RbBaAsS4 (space group P21/m) by r2SCAN+rVV10 → C11 34.0 GPa, C12 7.5 GPa, C13 12.1 GPa, C22 51.0 GPa, C23 9.8 GPa, C33 26.5 GPa
LaY2LuO6 (space group P3m1, #156), -1.5% biaxial strain in the (0001) plane, other dimensions held by vdW-DF2 (remark: doubtful: the cell isn't fully relaxed) → E(ε) − E(0) 7.533 meV per atom, average in-plane stress (tensile positive) -5.350 GPa
Zr2Ta2NbCo (space group C2/m, #12) by SCAN (remark: doubtful: it includes the strain energy of another functional's geometry) → formation enthalpy -0.10 eV/atom
MgMn5O7F (space group R3m) by HSE06 → calculated direct band gap 2.42 eV
Bi2MnIrO8 (space group Cmmm, #65) by r2SCAN+U → magnetic moment 0.00 μ_B/atom
Ba3Si2Te2 (space group P2/c, #13) by HSE06 → calculated E_gap 1.52 eV
C10H12O14Y2 (space group P-1) by r2SCAN+rVV10 shifted to the HSE06 gap → RI (long-wavelength limit) 1.64, high-frequency relative permittivity 2.69, real refractive index (589 nm) 1.66, Δn(λ → ∞) 0.107, double refraction for 589 nm light 0.115, Abbe number V_d 57
HgIn2Se2 (space group R-3m) by MS2 → calculated E_gap 1.27 eV
ZnBeTe2 (space group Pmn21, #31), Zn vacancy (VZn) by r2SCAN+rVV10 with HSE06 band edges (remark: further charges may be stable) → trap level E_t − E_v (1−/2−) 0.59 eV, trap depth E_c − E_t (1−/2−) 2.03 eV
Ti2ZrMoTe8 (space group P2/m), sheet, 2 layers by r2SCAN (remark: not the ground state) → calculated E_gap 0.00 eV
TiTaC2 (space group P4/mmm, #123) by r2SCAN (remark: without LO-TO splitting) → highest-frequency Γ mode without LO–TO splitting 632 1/cm
Na(NH3)I (space group P21/m) by r2SCAN+rVV10 → average volume per atom 16.9 Å^3/atom
PdAg8Au3 (space group P2/m, #10) by r2SCAN → C46 -13.2 GPa
CeBr2F (space group R3m) by r2SCAN+rVV10 → F 2p electron count per atom (filled states) 5.4, fluorine 2p band centre (filled states only, valence band top at zero) -6.41 eV
C15H14O4S (space group P-1) by r2SCAN+rVV10 → energy above the convex hull 228 meV per atom, cohesive energy 4.99 eV/atom, mass density 1.51 g/cm^3
LiSrBS3 (space group Pnma, #62), (001) slab, outermost layer 3 S, subsurface SrB, from the bulk band edges by r2SCAN → surface ionization energy 6.11 eV
MgThBr6 (space group P-31m, #162) by DD-r2SCANH → calculated E_gap 6.10 eV
a-O-Ga (40 at.% Ga, balance O), Cu at an interstitial site (Cu(i)) by HSE06 (remark: this method failed its lab check; a learned potential made the glass; often metastable) → σ[ε(+1/-1)] over sites, level referenced to the VBM 0.35 eV
SrCaAl2Si2N6 (space group P1, #1) by r2SCAN → EFG tensor eigenvalue V_zz for Sr -4.80 ×10²¹ V/m², EFG asymmetry parameter η at the Sr site 0.52, magnitude of C_Q(Sr) 35.4 MHz, highest nuclear quadrupole resonance frequency of strontium 5.76 MHz, EFG tensor eigenvalue V_zz for Ca 2.33 ×10²¹ V/m², EFG asymmetry parameter η at the Ca site 0.03
Rb2Mg(H2P2O7)2·2H2O (space group P-1), electrons by HSE06 with spin–orbit coupling → largest ratio of power factor to scattering time at 300 K 3.0 ×10¹⁰ W/(m K² s), largest ratio of power factor to scattering time at 600 K 8.3 ×10¹⁰ W/(m K² s), largest ratio of power factor to scattering time at 900 K 15 ×10¹⁰ W/(m K² s)
LaV3O9 (space group C2221, #20) by r2SCAN → O 2p electron count per atom (filled states) 4.7, oxygen 2p band centre (filled states only, valence band top at zero) -2.20 eV
IrGa (space group R-3m, #166) by PET-MAD-S 1.6 (machine-learned potential) → average volume per atom 14.3 Å^3/atom; vs lab value: IrGa (Pm-3m): volume 13.55 Å³/atom (diffraction)
ScSn2 on SiGe(110) by r2SCAN with HSE06 band edges (remark: this method failed its lab check) → n-type SBH 0.52 eV, p-type SBH 0.52 eV
ZnCoF4 (space group C2/c) by r2SCAN+U → mean net atomic charge of Zn from Bader analysis 1.53 e, mean net atomic charge of Co from Bader analysis 1.57 e, mean net atomic charge of F from Bader analysis -0.77 e